Formula; Space group; System; experiment; Method; Theoretical bandgap energy [eV]
Hg₃AsS₄Cl; P6₃mc; -; band gap = 2.41 eV (optical absorption); DFT-HSE06; 2.28
hexagonal lanthana; P-3m1; -; band gap = 5.9 eV; DFT-PBEsol; 3.78
Ba₅Bi₂O₉Cl₂; R-3m; -; -; DFT-HSE06; 1.90
PdS (palladium(II) sulfide); P6₃/mmc; constrained to the NiS lattice; unstrained PdS (P42/m): band gap = 1.6 eV; DFT-HSE06; 0.00
PbZnSe2; P-4m2; -; -; GW (G0W0 from PBE); 0.99
sodium indium sulfide NaInS₂; R-3m; under biaxial strain of +3% in the (0001) plane; unstrained NaInS2 (R-3m): band gap = 2.3 eV; HSE06@PBE; 2.74
3C-silicon carbide; F-43m; -; band gap = 2.2 eV (3C, 298 K); HSE06@PBE; 2.26
VFeSb; F-43m; at 6 GPa; -; BLYP; 0.37